Computed values

Formula  Symmetry  Case  Theory  Volume per atom [Å^3/atom]  experimental value
YSeO3F  P2_1/m, no. 11  -  hybrid DFT (HSE06)  17  -
Ba4NiTa10O30  C2, no. 5  -  r2SCAN+U  13  -
Pt2AgAuGa4  Pm, no. 6  -  hybrid DFT (HSE06)  17  -
Ga2S2Te  I4_1md, no. 109  -  hybrid DFT (HSE06)  26  -
C10H10Cl4N2Zn  P21/c  -  r2SCAN+D3(BJ)  12  volume 12.59 Å³/atom (173 K, diffraction)
In2AlAs2Sb  Imm2  -  rVV10  30  -
Pt2NiGe  I4/mcm, no. 140  -  DFT (r2SCAN)  14  -
CsRb2Na3I6  C2/m, no. 12  -  r2SCAN+rVV10  41  -
TaN2F4  P-1, no. 2  +1.5% uniaxial strain along [001]  rVV10  17  -
stannite Cu2ZnGeSe4  I-42m  -3.6% uniaxial strain along [100]  PET-MAD-S 1.6 (machine-learned potential)  22  unstrained Cu2ZnGeSe4 (I-42m): volume 21.73 Å³/atom (diffraction)
In2S2Te  Immm  -  DFT (r2SCAN)  27  -
ScH2Cl  R-3m, no. 166  -  r2SCAN+rVV10  12  -
cubic barium silicide  -  -  DFT (LDA)  24  BaSi2 (P-3m1): volume 25.20 Å³/atom (diffraction)
CuIn3P2S2  P-4m2, no. 115  -  DFT (r2SCAN)  23  -
CuScO  P4/nmm  -  DFT (r2SCAN)  13  -
AgNS3  R3m, no. 160  -  DFT (r2SCAN)  20  -
La3N2Cl3  Cmcm, no. 63  -  r2SCAN+rVV10  22  -
TiNbSn2As2  P4mm, no. 99  -  DFT (LDA)  19  -
KBaPuO4  I4mm, no. 107  -  DFT (r2SCAN)  18  -
ordered SnSe0.8Te0.2  I4/mmm, no. 139  -  PET-OMat-S (machine-learned potential)  29  -
Na2SrHgBr6  R3, no. 146  -  r2SCAN+rVV10  31  -
K6Au2IBr3  C2  -  DFT (r2SCAN)  38  -
β-bismuth orthoarsenate  -  -  PET-MAD-S 1.6 (machine-learned potential)  13  volume 12.58 Å³/atom (diffraction)
ThIrSn  P-62m, no. 189  -  DFT (LDA)  22  -